Calculations on MnF5 [Pbcm] with r²SCAN+U+rVV10 yield an average QTAIM atomic volume of Mn of 5.9 Å^3 and an average QTAIM atomic volume of F of 13.5 Å^3.
Calculations on a (11-20) slab of CdMgTeS [R3m] with r²SCAN+rVV10 yield a surface IP of 5.4 eV.
Calculations on Al4N3P [Cm] with GAM yield a lowest optical-branch frequency at the BZ center (negative for an imaginary mode) of 165.6 cm⁻¹.
With r²SCAN+U, we obtain for CoLa2Ba2Te2O12 [R-3] a compression modulus of 108 GPa.
With r²SCAN with HSE06's shift, we obtain for amorphous Sn39In38Hf23 oxide (remark: a learned potential made the glass) an index of refraction at 633 nm of 2.073.
Calculations on a carbon–vacancy defect pair (CN–VN) in sinoite (disilicon dinitride oxide) with DFT-HSE06 (remark: C_N–v_N(+1) can rearrange into a lower defect; C_N–v_N can rearrange into a lower defect) yield a (2+/1+) thermodynamic transition level above the valence band edge of 0.47 eV and a (2+/1+) thermodynamic transition level below the conduction band edge of 6.14 eV.
With DFT-r2SCAN, we obtain for Sn8CoCa2 [P4/mmm] a bulk modulus B of 52.0 GPa.
Calculations on VAlInF6 [P312] (temperature: 300 K) with r²SCAN+U yield a frequency at which the normalised accumulated lattice thermal conductivity reaches 50% of 105 cm⁻¹ and a frequency at which the normalised accumulated lattice thermal conductivity reaches 90% of 296 cm⁻¹.
With DFT-HSE06, we obtain for V2ZnO4 [P1] a calculated band gap E_g of 2.5 eV.
Calculations on Y3Pd2AuIn3 [P-62m] with DFT-r2SCAN yield a DOS(E_F) of 0.57 per eV per atom.
Calculations on Au8In3Sn [Cm] with DFT-r2SCAN yield a compression modulus of 85 GPa.
With HISS, we obtain for Pb2SeTe [Pmm2] (+1.6% uniaxial strain parallel to [010]) a calculated minimum direct band gap of 0.912 eV, an E_strain of 2.749 meV/atom and an applied uniaxial stress (σ > 0 for tension) of 1.656 GPa. In the lab, unstrained PbSe0.5Te0.5 (alloy, Fm-3m) shows a band gap of 0.3 eV (300 K, optical gap).
Calculations on chalcopyrite copper indium diselenide [I-42d] (+2.4% isotropic strain within the (110) plane) with DFT-r2SCAN yield a lowest optical-branch frequency at the BZ center (negative for an imaginary mode) of 59.26 cm⁻¹.
With HSE12s, we obtain for Y8CSe3S4 [R-3m] a DOS near E_F (about ±0.4 eV) of 0.305 states/eV per atom.
With DFT-r2SCAN, we obtain for calcium niobium oxynitride [Pmc21] a refractive index for light polarized along the a axis of 2.328, a refractive index for light polarized along the b axis of 2.498 and a refractive index for light polarized along the c axis of 2.640.
With r²SCAN+rVV10, we obtain for ZrAg2Rb2Se2S2 [C2] a Zr–S nearest-neighbor distance of 2.42 angstrom, a Zr–Se nearest-neighbor distance of 2.55 angstrom, an Ag–S nearest-neighbor distance of 2.57 angstrom and a Rb–S nearest-neighbor distance of 3.47 angstrom.